{"compound": "Au₄HfPd", "space_group": "#12", "method": "DFT-r2SCAN", "G-modulus [GPa]": 47.0, "Young's modulus E [GPa]": 129, "Poisson ratio (ν)": 0.37, "crystal density [g/cm3]": 17.2, "inverse volume compressibility [GPa]": 170, "universal elastic anisotropy index": 0.92}
{"compound": "Na2PtO3", "space_group": "Fddd", "method": "DFT-r2SCAN", "effective hole mass parallel to b [mₑ]": 1.4, "hole effective mass along [001] [mₑ]": 3.4, "hole effective mass along a [mₑ]": 3.7}
{"compound": "1T-Te₂Zr", "space_group": "#164", "system": "under uniaxial strain of +1% in the [112̄0] direction", "method": "r2SCAN+D3(BJ)", "lattice parameter along the a axis [Å]": 3.990, "unit-cell parameter c [Å]": 6.691, "crystal density [g/cm3]": 6.199, "average distance from each atom to its closest neighbor [Å]": 2.900, "shortest Te–neighbor distance in the first coordination shell [Å]": 2.900, "maximum distance from Te to its first-shell neighbors [Å]": 2.907, "measured": "unstrained Te2Zr (P-3m1): a = 3.956, c = 6.657 Å, density = 6.38 g/cm³"}
{"compound": "Ag₄BNi₂Ti₂", "space_group": "#139", "method": "DFT-r2SCAN", "E_f [eV atom⁻¹]": 0.27}
{"compound": "RuSeZr", "space_group": "#216", "method": "DFT-r2SCAN", "lowest Γ-point phonon frequency excluding acoustic modes (imaginary reported as negative) [cm-1]": 177.7}
{"compound": "gamma-BiB3O6", "space_group": "P21/c", "system": "interstitial H", "method": "r2SCAN with HSE06 band edges", "E(1+/1-) - E_VBM [eV]": 3.82, "E_CBM - E(1+/1-) [eV]": 1.11}
{"compound": "Cs₂HfMgO₄", "space_group": "#82", "system": "(301) facet", "method": "DFT-r2SCAN", "remark": "perhaps lowered by a distortion", "surface energy γ [J m⁻²]": 0.60}
{"compound": "Al₂CS", "space_group": "#115", "method": "r2SCAN shifted to the HSE06 gap", "computed absorption onset energy minus bandgap [eV]": 1.63, "photon energy hν at the 10 per micron onset of direct absorption [eV]": 4.26, "α at 589 nm (direct transitions only) [per μm]": 0.00, "ideal solar conversion efficiency of a 0.5 micron thick PV cell without phonon-assisted absorption [%]": 2.6}
{"compound": "AuBa₂Zn₅", "space_group": "#63", "method": "DFT-r2SCAN", "plasma frequency ωp [eV]": 2.94, "RMS Fermi velocity [×10⁵ m/s]": 3.90, "electrical resistivity times electron MFP [×10⁻¹⁶ Ω m²]": 24.3, "smallest intraband plasma frequency [eV]": 2.22, "largest intraband plasma frequency [eV]": 3.51, "product of resistivity and electron mean free path along the most favourable axis [×10⁻¹⁶ Ω m²]": 17.9}
{"compound": "(O2)AuF6", "space_group": "P-1", "method": "r2SCAN+rVV10 shifted to the HSE06 gap", "refractive index at 589 nm for light polarized at 48° to b": 1.76, "principal refractive index at 589 nm (28° from a)": 2.08, "589 nm refractive index for polarization 36° off the c-axis": 3.24}
{"compound": "B₂O₆TiZn", "space_group": "#14", "system": "zinc vacancy defect (v_{Zn})", "method": "r2SCAN with HSE06 band edges", "number of unpaired electrons (q = +2)": 0.00, "number of unpaired electrons (q = +1)": 1, "number of unpaired electrons (q = 0)": 0.00, "number of unpaired electrons (q = -1)": 1, "number of unpaired electrons (q = -2)": 0.00}
{"compound": "Zn4P6N12S", "space_group": "I-43m", "method": "DFT-r2SCAN", "strongest IR peak position [cm-1]": 1028, "IIR of the strongest band [km/mol]": 12710, "total intensity of the IR-active modes [km/mol]": 27323, "highest LO frequency of the IR-active modes [cm-1]": 1151}
{"compound": "Pd₂SbTe₂", "space_group": "#194", "method": "r2SCAN+rVV10", "Fermi-level DOS projected onto Pd 4d orbitals (per eV per Pd atom)": 0.26, "Fermi-level DOS projected onto Sb 5s orbitals (per eV per Sb atom)": 0.056, "Fermi-level DOS projected onto Sb 5p orbitals (per eV per Sb atom)": 0.29, "Fermi-level DOS projected onto Te 5s orbitals (per eV per Te atom)": 0.026, "Fermi-level DOS projected onto Te 5p orbitals (per eV per Te atom)": 0.55}
{"compound": "LaIr2P", "space_group": "Cmcm", "method": "DFT-r2SCAN", "G-modulus [GPa]": 78.9, "Young's modulus E [GPa]": 206, "Poisson ratio (ν)": 0.31, "crystal density [g/cm3]": 12.5, "inverse volume compressibility [GPa]": 180, "universal elastic anisotropy index": 0.27}
{"compound": "Cl₈Pb₃Ra", "space_group": "#221", "method": "r2SCAN+rVV10", "energy above hull (E_hull) [meV per atom]": 44, "E_coh [eV atom⁻¹]": 3.59, "crystal density [g/cm3]": 5.27, "E_form (SOC) [eV atom⁻¹]": -1.712}
{"compound": "Cu₃PS₄", "space_group": "#121", "method": "DFT-r2SCAN", "rms vibrational amplitude of copper along a single axis at T = 0 K [Å]": 0.052, "rms vibrational amplitude of phosphorus along a single axis at T = 0 K [Å]": 0.045, "rms vibrational amplitude of sulfur along a single axis at T = 0 K [Å]": 0.049}
{"compound": "As₆MoTa₂", "space_group": "#21", "method": "mBEEF", "V/N [Å3/atom]": 16.4}
{"compound": "Al₄AsSb₃", "space_group": "#25", "method": "DFT-PBEsol", "E_f [eV atom⁻¹]": -0.18}
{"compound": "Ag₄Sn", "space_group": "#12", "method": "PET-MAD-S 1.6 (machine-learned potential)", "remark": "doubtful", "lowest Γ-point phonon frequency excluding acoustic modes (imaginary reported as negative) [cm-1]": 72.96}
{"compound": "wolframite-type InO₄V", "system": "molybdenum incorporated on the vanadium sublattice (Mo_{V})", "method": "r2SCAN with HSE06 band edges", "remark": "further charges may be stable", "ZPL energy for hole capture by the 0 charge state [eV]": 2.71, "lattice relaxation energy for hole capture by the 0 charge state [eV]": 0.44, "average phonon energy for hole capture in charge state 0 [meV]": 80, "lower limit on the Huang–Rhys factor for hole capture by a center of charge 0": 5.6, "classical activation barrier to radiationless hole capture at a centre of charge 0 [eV]": 2.89, "PL band maximum ħω_max for radiative capture of a VBM hole in charge state 0 [eV]": 2.26}
{"compound": "NiPt₅Sc₆", "space_group": "#65", "method": "DFT-r2SCAN", "remark": "metallic, and in good metals electrons carry most of the heat", "B/G": 3.21, "longitudinal speed of sound [km/s]": 4.41, "shear wave velocity [km/s]": 2.07, "mean sound velocity vm [km/s]": 2.33, "θ_Debye [K]": 267, "lower limit of lattice thermal conductivity [W m-1 K-1]": 0.71}
{"compound": "AlB₃CaO₇", "space_group": "#67", "system": "calculated at 300 K", "method": "DFT-r2SCAN", "cubic anharmonic force as a percentage of the harmonic force at classical thermal displacements": 10, "percentage contribution of four-phonon processes to the scattering of heat-carrying phonons": 11, "coherence contribution to lattice thermal conductivity in percent": 7}
{"compound": "BaLiN₃Np", "space_group": "#63", "method": "DFT-r2SCAN", "electric field gradient Vzz at Li [×10²¹ V/m²]": 0.115, "quadrupole asymmetry parameter for lithium": 0.30, "Li quadrupolar coupling constant CQ (absolute value) [MHz]": 0.111, "max. NQR freq. (Li) [MHz]": 0.056, "electric field gradient Vzz at Ba [×10²¹ V/m²]": 18.1, "quadrupole asymmetry parameter for barium": 0.16}
{"compound": "AlAsIn₄P₄", "space_group": "#44", "system": "-1.5% (010) biaxial strain", "method": "DFT-PBEsol", "V/N [Å3/atom]": 24.4}